First-principles data

Task: estimate the SevenNet-l3i5 (machine-learned potential) result for Pt₄CoNi (P4/mmm) (1 + 1 superlattice).
Answer: bulk modulus 217 GPa

Q: What does LDA give for Pt₂AgIn (P4/mmm)?
A: The bulk modulus is 207 GPa.

Q: What does optB86b-vdW give for Ca3ZnO (Pm-3m)?
A: The bulk modulus is 51 GPa.

Task: estimate the r²SCAN result for ScTiW₂C₃ (Cm).
Answer: bulk modulus 208 GPa

Task: estimate the PET-OMat-S (machine-learned potential) result for ordered Cd₀.₂Hg₀.₈S (Imm2).
Answer: bulk modulus 49 GPa

Q: What does r²SCAN give for ordered GeSe₀.₈S₀.₂ (C2/m)?
A: The bulk modulus is 63 GPa.

Task: estimate the MACE-MPA-0 (machine-learned potential) result for Nb₂CrMo (P4/mmm).
Answer: bulk modulus 243 GPa

Q: What does r²SCAN give for LiPd₂Sn (Fm3̄m)?
A: The bulk modulus is 120 GPa.

Q: What does r²SCAN give for Ca3AuAl3Si2 (P-62m)?
A: The bulk modulus is 74 GPa.

Task: estimate the MACE-MPA-0 (machine-learned potential) result for ScHf₃Ta₂ (P6̄2m) (remark: doubtful: the cell is unstable against strain in DFT).
Answer: bulk modulus 123 GPa

Q: What does r²SCAN give for Ti₃Zn₇ (C2/m)?
A: The bulk modulus is 109 GPa.

Task: estimate the r²SCAN result for Ag₂FeS₃ (Cc).
Answer: bulk modulus 63 GPa

Q: What does r²SCAN+rVV10 give for Al₂TeS₂ (I4₁md)?
A: The bulk modulus is 33 GPa.

Q: What does MACE-MPA-0 (machine-learned potential) give for Ca2ZrSnN4 (P2/m)?
A: The bulk modulus is 149 GPa.

Task: estimate the rev-vdW-DF2 result for WRu₃ (P4/mmm).
Answer: bulk modulus 319 GPa

Task: estimate the r²SCAN result for Ca₃Ag (Cmcm).
Answer: bulk modulus 24 GPa

Q: What does r²SCAN give for Gd₂W₄O₁₅ (P2₁/c)?
A: The bulk modulus is 48 GPa.

Q: What does r²SCAN give for CsNa2YCl6 (R3)?
A: The bulk modulus is 17 GPa.

Measurements on Sm2Ti2O7 (Fd-3m) find a bulk modulus of 185.4 GPa (pyrochlore, single crystal, single-crystal high-pressure XRD).
Task: estimate the r²SCAN result for pyrochlore samarium dititanate.
Answer: bulk modulus 202 GPa

Q: What does rVV10 give for Ga2Al2Te5Se (Cm)?
A: The bulk modulus is 32 GPa.

Q: What does PET-OMat-S (machine-learned potential) give for VFeP (P6₃/mmc)?
A: The bulk modulus is 223 GPa.

Q: What does PBEsol give for RbLiHgTe₂ (I4̄m2) (on the lattice of CsLiHgTe2)?
A: The bulk modulus is 16 GPa.

Task: estimate the PET-OMat-S (machine-learned potential) result for MgScCu₂Ag₂ (Imm2).
Answer: bulk modulus 86 GPa

Q: What does r²SCAN give for Zn₂VIO₇ (Pc)?
A: The bulk modulus is 79 GPa.

Task: estimate the r²SCAN result for Mg₃Pd₂Ga₄ (C2/m).
Answer: bulk modulus 89 GPa

Task: estimate the PBEsol result for Co₂GaGe₂ (P3̄m1).
Answer: bulk modulus 155 GPa

Task: estimate the r²SCAN result for BaAl₄O₇ (Pnma).
Answer: bulk modulus 39 GPa

Task: estimate the r²SCAN result for Sc₄GaTe (Pnma).
Answer: bulk modulus 71 GPa

Measurements on Fe3O4 (spinel, Fd-3m) find a bulk modulus of 187 GPa.
Q: What does r²SCAN+U give for Fe₃O₄ (ferrosoferric oxide) (Cmcm)?
A: The bulk modulus is 197 GPa.

Task: estimate the r²SCAN+rVV10 result for LaSnS (P4/nmm).
Answer: bulk modulus 71 GPa

Q: What does EAM (force field) give for TiAg (P4/mmm)?
A: The bulk modulus is 113 GPa.

Q: What does r²SCAN give for NiRhCu₂ (P4mm)?
A: The bulk modulus is 194 GPa.